{"compound": "K2UTiO6", "space_group": "No. 225", "method": "r2SCAN shifted to the HSE06 gap", "direct-transition absorption onset at α = 10 × 10⁴ cm⁻¹ [eV]": 4.11, "coefficient of direct absorption for 589 nm light [per μm]": 0.00, "maximum theoretical PV efficiency for a 0.5-micrometer-thick absorber (direct absorption only) [%]": 0.1}
{"compound": "α-SrCN2", "system": "at a temperature of 300 K", "method": "r2SCAN", "3rd-order/2nd-order force ratio in percent for thermal displacements with classical statistics": 16}
{"compound": "chalcopyrite CuGaS2", "method": "HSE12s", "computed band gap [eV]": 2.5, "lab value": "band gap 2.43 eV (chalcopyrite)"}
{"compound": "La7Co2Ga2", "space_group": "Cmmm", "method": "r2SCAN", "Bader volume averaged over La sites [Å3]": 28.4, "Bader volume averaged over Co sites [Å3]": 25.8, "Bader volume averaged over Ga sites [Å3]": 34.2}
{"compound": "TaNbNi2Al4", "space_group": "No. 8", "method": "r2SCAN+SOC", "density of states within about 0.4 eV of the Fermi energy [states/eV per atom]": 0.712}
{"compound": "BaAu2O4", "space_group": "I41/a", "system": "self-trapped hole", "method": "r2SCAN", "remark": "no self-trapped carrier was found", "energy gain upon self-trapping [eV]": 0.00}
{"compound": "Ti4N3Cl2", "space_group": "No. 164", "method": "vdW-DF3-opt2", "ΔEf [eV atom⁻¹]": -1.9}
{"compound": "Ta2W4Mo", "space_group": "No. 166", "system": "+1.6% axial strain in the [0001] direction", "method": "r2SCAN+SOC", "volume per atom [Å³/atom]": 16}
{"compound": "Ho4Po3S4", "space_group": "C2/m", "method": "r2SCAN+rVV10", "nearest-neighbour Ho–S distance [Å]": 2.65, "nearest-neighbour Po–Po distance [Å]": 3.00, "nearest-neighbour Ho–Po distance [Å]": 3.15}
{"compound": "Sr3CoScO6", "space_group": "No. 167", "method": "r2SCAN+U", "phonon cutoff frequency [cm^-1]": 631, "highest Γ-point LO phonon wavenumber [cm^-1]": 631, "phonon band centre [cm^-1]": 323, "Debye temperature from the mean phonon frequency [K]": 620, "largest gap in the phonon spectrum [cm^-1]": 0, "zero-point energy (ZPE) [meV/atom]": 60.1}
{"compound": "NiPt6Al2", "space_group": "No. 69", "method": "r2SCAN", "absolute value of the spin moment μS at the Ni site (SOC included) [Bohr magnetons]": 0.66}
{"compound": "I4/mmm In(101) on P-3m1 Ti2O(01-11), fit 2", "method": "r2SCAN+rVV10", "separation work [J m-2]": 1.97, "shortest film–substrate distance [Å]": 2.78, "ΔΦ (In relative to Ti2O) [eV]": 0.436}
{"compound": "Y2Ga3Al3", "space_group": "No. 166", "method": "r2SCAN", "R(450 nm) [%]": 66, "R(550 nm) [%]": 65, "R(633 nm) [%]": 67, "R(650 nm) [%]": 67}
{"compound": "BaVOF4", "space_group": "No. 43", "system": "(0 1 0) slab, F termination above OF", "method": "r2SCAN+U", "occupied surface-state energy relative to the VBM [eV]": 0.13, "half the trace of the surface stress tensor (tensile positive) [N/m]": 0.5}
{"compound": "Ti2Sn", "space_group": "P63/mmc", "system": "at 12 GPa", "method": "PET-MAD-S 1.6 (machine-learned potential)", "min. optical phonon freq. at Γ (imag. as negative) [cm^-1]": 92.48}
{"compound": "Ba6SrZr(BO3)6", "space_group": "No. 148", "method": "r2SCAN", "remark": "without LO-TO splitting", "highest optical phonon frequency at Γ [cm^-1]": 1314}
{"compound": "Sr3Sc(BO3)3", "space_group": "No. 148", "method": "r2SCAN", "lattice thermal conductivity along the a axis at room temperature from the Boltzmann transport equation with r2SCAN [W/(m·K)]": 1.78, "lattice thermal conductivity along the b axis at room temperature (BTE, r2SCAN) [W/(m·K)]": 1.78, "lattice contribution to the c-axis thermal conductivity at room temperature from Boltzmann transport theory at the r2SCAN level [W/(m·K)]": 2.33, "cutoff MFP giving half of the total lattice thermal conductivity at room temperature by the BTE with the r2SCAN meta-GGA [nm]": 13.6, "isotropic average of the lattice thermal conductivity tensor at room temperature without isotopic disorder (phonon Boltzmann equation, r2SCAN meta-GGA) [W/(m·K)]": 1.98, "4-phonon to total scattering rate ratio for heat-carrying modes (phonon BTE, r2SCAN, 300 K) [%]": 9.0}
{"compound": "NbV6Mo5", "space_group": "Cmmm", "method": "r2SCAN", "color coordinate L*": 82, "CIE a*": -2, "color parameter b*": 3, "C* (CIELAB color)": 4}
{"compound": "Zr2Zn2InAl", "space_group": "P-6m2", "method": "r2SCAN", "ΔEf [eV atom⁻¹]": -0.4}
{"compound": "zinc-blende BeSe", "space_group": "No. 216", "method": "r2SCAN, from the elastic constants", "polycrystalline longitudinal sound velocity [km s⁻¹]": 6.05, "transverse elastic wave velocity vt of the polycrystalline material [km s⁻¹]": 3.66, "elastic Debye temperature [K]": 464}
{"compound": "Mg3Ni2PdIn3", "space_group": "No. 189", "method": "r2SCAN", "absorptive part of the interband relative permittivity at 3 eV": 18, "absorptive part of the interband relative permittivity at 5 eV": 4.8}
{"compound": "La2Pd2Pt6Sb", "space_group": "No. 38", "method": "r2SCAN", "absorptive part of the interband relative permittivity at 3 eV": 13, "absorptive part of the interband relative permittivity at 5 eV": 6.8}
{"compound": "Ba2InTe4", "space_group": "No. 2", "method": "r2SCAN+rVV10", "conduction-band effective mass [m_e]": 0.61}
{"compound": "Cu2TiS3", "space_group": "No. 36", "method": "r2SCAN", "nearest-neighbour Ti–S distance [Å]": 2.25, "nearest-neighbour Cu–S distance [Å]": 2.27}
{"compound": "matlockite-type BiOBr", "system": "-3% (001) biaxial strain", "method": "GW (G₀W₀@PBE)", "computed band gap [eV]": 3.5, "lab value": "unstrained BiOBr (P4/nmm): band gap 2.65 eV (powder, diffuse-reflectance absorption edge)"}
{"compound": "Ca3Pt2Ga4", "space_group": "No. 12", "method": "r2SCAN", "computed energy gap including spin-orbit interaction [eV]": 0.00}
{"compound": "Pt9Sn2Sb", "space_group": "No. 123", "method": "r2SCAN", "remark": "metallic, and in good metals electrons carry most of the heat", "B/G": 4.16, "longitudinal sound velocity vL [km s⁻¹]": 4.02, "transverse sound velocity [km s⁻¹]": 1.71, "average sound velocity [km s⁻¹]": 1.94, "Debye temperature θD [K]": 227, "κ_min [W/(m·K)]": 0.64}
{"compound": "PtCrO4", "space_group": "Cmmm", "method": "r2SCAN", "magnetic moment per atom [μB/atom]": 0.3}
{"compound": "Cu4MnSi2S7", "space_group": "No. 5", "method": "r2SCAN and PBEsol+U", "highest LO frequency of the IR-active modes [cm^-1]": 551}
{"compound": "LaCoC2", "space_group": "No. 38", "method": "r2SCAN", "lanthanum 5d density of states at the Fermi energy per eV per lanthanum atom": 0.25, "lanthanum 4f density of states at the Fermi energy per eV per lanthanum atom": 0.048, "cobalt 3d density of states at the Fermi energy per eV per cobalt atom": 0.61, "carbon 2p density of states at the Fermi energy per eV per carbon atom": 0.11}
{"compound": "NbMo2ReS8", "space_group": "No. 25", "system": "Se replacing S (Se_S) (next to 1 Mo and 2 Re), 1 out of 16", "method": "r2SCAN", "remark": "doubtful: the cells may differ in a second way, such as a distortion that only some of them made, so their differences needn't come from the stated change", "density of states within about 0.4 eV of the Fermi energy [states/eV per atom]": 0.343}
{"compound": "Y2Ag5Al5", "space_group": "No. 47", "method": "r2SCAN", "plasma frequency [eV]": 4.68, "√⟨v_F²⟩ [×10⁵ m/s]": 7.39, "product of electrical resistivity ρ and carrier mean free path λ [×10⁻¹⁶ Ω m²]": 17.2, "minimum unscreened plasma frequency [eV]": 4.35, "largest intraband plasma frequency [eV]": 5.06, "resistivity–mean free path product along the best axis [×10⁻¹⁶ Ω m²]": 15.7}